Q: What does PBEsol give for the (110) surface plane of NiVO4 (C2/c) (13.6 Å film) (remark: doubtful: the run may have ended in a false, metastable or unconverged electronic or spin state)?
A: The vacuum work function is 7.43 eV.

Q: What does r²SCAN + spin-orbit coupling give for hole carriers in Ca2Pd3O8 (R-3m) (remark: The undoped crystal's own electrons and holes change the coefficient by 10 μV/K or more up to 10¹⁹ per cm³ at 900 K, and the second set's often at heavier doping and lower temperature too. Those values, of which some even have their sign reversed, hang on the gap, and on giving electrons and holes the same relaxation time. r2SCAN usually makes a gap too narrow. HSE06 gives these bands a gap of 2.78 eV; The holes are so heavy that they may hop rather than move in bands, which the calculation assumes)?
A: The thermoelectric power at 600 K and a carrier density of 1e+18 cm⁻³ is 795 uV/K, the thermoelectric power at 600 K and a carrier density of 1e+19 cm⁻³ is 597 uV/K, the thermoelectric power at 600 K and a carrier density of 1e+20 cm⁻³ is 400 uV/K and the thermoelectric power at 600 K and a carrier density of 1e+21 cm⁻³ is 206 uV/K.

Task: estimate the r2SCAN result for SrCd2P2 (P-3m1).
Answer: electric field gradient Vzz at Sr 0.22 ×10²¹ V/m², asymmetry parameter η of the Sr EFG tensor 0.00, abs(CQ) for Sr 1.60 MHz, maximum strontium nuclear quadrupole resonance (NQR) frequency 0.267 MHz, electric field gradient Vzz at Cd 3.41 ×10²¹ V/m² and asymmetry parameter η of the Cd EFG tensor 0.00

Q: What does r2SCAN give for MgCuZn11 (C2/m)?
A: The second-order elastic constant C44 is 33.9 GPa, the second-order elastic constant C55 is 20.2 GPa, the second-order elastic constant C66 is 13.1 GPa, the second-order elastic constant C15 is -4.8 GPa, the second-order elastic constant C25 is -1.2 GPa and the second-order elastic constant C35 is 4.2 GPa.

Q: What does r2SCAN give for RbMgInF6 (Imma)?
A: The mean atomic volume is 16.6 Å³/atom.

Task: estimate the r2SCAN result for cubic KAlO2.
Answer: net magnetic moment μ 0.00 μ_B/atom

Task: estimate the r²SCAN+D3(BJ) result for a sheet of C3N2H4I (C2/m) (2 layers).
Answer: surface electron affinity (EA) 2.90 eV

Task: estimate the r²SCAN+rVV10 result for the (114) surface plane of HgBeTe2 (I-42d).
Answer: surface energy per unit area 0.50 J/m^2

Q: What does r2SCAN give for SrMg2Pt3 (P6/mmm)?
A: The electric field gradient Vzz at Mg is -2.56 ×10²¹ V/m², the asymmetry parameter η of the Mg EFG tensor is 0.00, the abs(CQ) for Mg is 12.3 MHz and the maximum magnesium nuclear quadrupole resonance (NQR) frequency is 3.70 MHz.

Experiment gives Ta4AlC3 (P63/mmc) a shear modulus of 132 GPa (β, 413 MAX phase), a Young's modulus of 324 GPa and a Poisson's ratio of 0.23 (β).
Task: estimate the revPBE result for Ta4AlC3 (P63/mmc).
Answer: isotropic modulus of rigidity 145 GPa, isotropic modulus of elasticity E 360 GPa, isotropic Poisson's ratio 0.240, single-crystal elastic constant C11 444 GPa, single-crystal elastic constant C12 126 GPa and single-crystal elastic constant C13 134 GPa

Task: estimate the r²SCAN+rVV10 with HSE06 band edges result for Re on Mo's site in MoSeS (P-3m1) (in the growth that favours it most).
Answer: energy of formation for net charge +1 with the electron chemical potential at the VBM 0.18 eV and energy of formation for net charge -1 with the electron chemical potential at the VBM 2.22 eV

Task: estimate the r²SCAN+rVV10 result for Cs4SnBr6 (R-3c).
Answer: shear modulus of elasticity 8.0 GPa, elastic modulus 20.3 GPa, Poisson ratio 0.27, volumetric mass density 4.11 g/cm^3, bulk modulus of elasticity 14.4 GPa and A^U 0.21

Q: What does r²SCAN+rVV10 give for SnSi3 (P-6m2)?
A: The near-Fermi-level density of states (DOS, window half-width ≈ 0.2 eV) is 0.097 states/eV per atom.

Task: estimate the r²SCAN+rVV10 result for K2AgMgBr5 (Cmc21).
Answer: electron m* (∥ a) 0.33 mₑ, b-axis electron effective mass 0.43 mₑ and electron m* (∥ c) 0.45 mₑ

When PbTe (NaCl type, Fm-3m) is measured, the band gap is 0.29 eV (at L).
Q: What does TPSS give for PbTe (Pm-3m)?
A: The computed E_gap is 0.00 eV.

Task: estimate the r2SCAN result for La2Cu3AuAl4 (P-4m2).
Answer: n(Au 5d) per atom summed over filled states 9.5, band center ε_5d − EF of occupied Au states -5.39 eV, n(Al 3p) per atom summed over filled states 2.4 and band center ε_3p − EF of occupied Al states -2.58 eV

Q: What does r²SCAN+rVV10 give for BaSr2CdBr8 (P2/m)?
A: The electron effective mass for density of states calculations is 0.54 mₑ, the 300 K effective density of conduction-band states NC is 9.9e+18 cm⁻³, the energy separation between the two lowest conduction bands is 1.59 eV, the hole effective mass mh* is 7.3 mₑ, the mh* (DOS) is 10 mₑ and the valence band effective density of states Nv at 300 K is 8.1e+20 cm⁻³.

Q: What does r2SCAN give for Nd2Ni7P4 (Pmn21)?
A: The width of the photon-energy range with hyperbolic dispersion is 0.00 eV and the average interband ε₂ between 800 and 2500 nm is 36.

Task: estimate the r2SCAN result for Mg4Cu3 (P6/mmm).
Answer: second-order elastic constant C11 150 GPa, second-order elastic constant C12 60.0 GPa, second-order elastic constant C13 24.9 GPa, second-order elastic constant C33 126 GPa and second-order elastic constant C44 32.1 GPa

Task: estimate the r²SCAN + spin-orbit coupling result for hole carriers in ZrVO4F (C2/m) (remark: The holes are so heavy that they may hop rather than move in bands, which the calculation assumes).
Answer: thermoelectric power at 600 K and a carrier density of 1e+18 cm⁻³ 799 uV/K, thermoelectric power at 600 K and a carrier density of 1e+19 cm⁻³ 601 uV/K, thermoelectric power at 600 K and a carrier density of 1e+20 cm⁻³ 402 uV/K and thermoelectric power at 600 K and a carrier density of 1e+21 cm⁻³ 199 uV/K

Q: What does r²SCAN+rVV10 give for hexagonal BN(0001) on top of GaP(111)A, fit 3?
A: The work of interfacial separation is 0.372 J/m^2, the d_min (film–substrate) is 3.35 Å and the interface dipole Δ is -0.407 eV.

Task: estimate the r2SCAN result for a neutral N vacancy in BeThN (Cmcm).
Answer: net moment change per monovacancy (ΔM_vac) 0.00 μ_B

Task: estimate the r2SCAN result for AmTeO5 (P-1).
Answer: mean atoms-in-molecules (AIM) charge on Am 2.50 e, mean atoms-in-molecules (AIM) charge on Te 3.51 e and mean atoms-in-molecules (AIM) charge on O -1.20 e

Q: What does r²SCAN + spin-orbit coupling give for K2CdP2O6 (C2/m)?
A: The valence-band spin splitting Δv is 0.00 meV, the valence-band spin-splitting coefficient α is 0.00 eV Å, the CB spin splitting is 0.00 meV and the conduction-band spin-splitting coefficient α is 0.00 eV Å.